First-principles data

When the vacancy–Mg complex (VAs–MgGa) in gallium arsenide is calculated with hybrid DFT (HSE06), the transition level above valence band (+2/0) is 0.17 eV, the transition level below conduction band (+2/0) is 1.18 eV, the transition level above valence band (0/-1) is 1.04 eV, the transition level below conduction band (0/-1) is 0.31 eV, the transition level above valence band (-1/-2) is 1.06 eV and the transition level below conduction band (-1/-2) is 0.29 eV.

When FeCoNi4 [Pmm2] is calculated with PET-OMat-S (machine-learned potential), the energy of formation is -0.03 eV per atom.

When V$_{Ni}$ migration in LaMg$_2$Ni$_9$ [R$\bar{3}$m] (path: the easiest) is calculated with r2SCAN on a learned potential's paths, the migration barrier is 1.64 eV.

When Er-site Mg (MgEr) in ErBi$_2$O$_4$Cl [P4/mmm] (optimal growth conditions for forming the defect) is calculated with r2SCAN with HSE06 band edges, the formation energy with Fermi level at valence band top (charge +1) is 1.81 eV, the formation energy with Fermi level at valence band top (charge 0) is 1.89 eV and the formation energy with Fermi level at valence band top (charge -1) is 2.43 eV.

When Au$_2$ZnGeSe$_4$ [I$\bar{4}$2m] is calculated with r2SCAN+SOC, the volume is 24.5 Å³ per atom.

When Y$_3$Mn$_3$S$_8$ [R$\bar{3}$m] is calculated with DFT (r2SCAN), the field gradient Vzz (Y) is 1.53 ×10²¹ V/m² and the field gradient's asymmetry (Y) is 0.93.

We ran hybrid DFT (HSE06) on the (11-20) surface of TaRuGe [P-6m2] (6.4 Å film) (remark: doubtful: it includes the strain energy of another functional's geometry) and found that its surface energy is 2.46 J/m².

We ran r2SCAN+U on the (12-32) surface of In3CrF6 [R-3] (ending in In over F (out of InF2), F, InF (out of InF2), 2 F and F) and found that its moment within spheres of topmost atoms (Cr) is 2.38 μB.

We ran r2SCAN + SOC on electrons in CaTa2O6 [Pm-3] and found that its Seebeck coefficient at 300 K (doping 1e+18 per cm³) is -503 μV/K, its Seebeck coefficient at 300 K (doping 1e+19 per cm³) is -308 μV/K, its Seebeck coefficient at 300 K (doping 1e+20 per cm³) is -141 μV/K and its Seebeck coefficient at 300 K (doping 1e+21 per cm³) is -49 μV/K.

We ran hybrid DFT (HSE06) on SnGeO$_3$ [R$\bar{3}$] and found that its calculated band gap is 2.80 eV.

We ran DFT (r2SCAN) on Fe$_3$Ni$_3$Pd$_2$ [Pmmm] and found that its states at the Fermi level is 0.55 per eV per atom.

We ran DFT-PBEsol on Zr$_2$NbCo$_6$Sn$_3$ [Immm] and found that its net moment is 0.52 μB per atom.

When Ba$_6$Zn$_7$F$_{26}$ [C2/m] is calculated with DFT (r2SCAN), the mean electron mass is 0.55 electron masses.

We ran DFT (r2SCAN) on Ca$_2$InVO$_6$ [P2$_1$/c] and found that its vibrational free energy (50 K) is 61 meV/atom, its vibrational free energy (100 K) is 60 meV/atom, its vibrational free energy (200 K) is 51 meV/atom, its vibrational free energy (298 K) is 34 meV/atom, its vibrational free energy (600 K) is -55 meV/atom and its vibrational free energy (1000 K) is -229 meV/atom.

We ran B3PW91 on ordered AlP$_{0.75}$Sb$_{0.25}$ [Amm2] and found that its calculated smallest direct gap is 1.609 eV.

Experimentally, ZrCoSb (F-43m) has a longitudinal speed of sound of 5.54 km/s (give or take 0.39, at room temperature, by ultrasonic pulse-echo, on a polycrystal). When half-Heusler ZrCoSb [F$\bar{4}$3m] is calculated with DFT (r2SCAN), the longitudinal speed of sound is 5.67 km/s.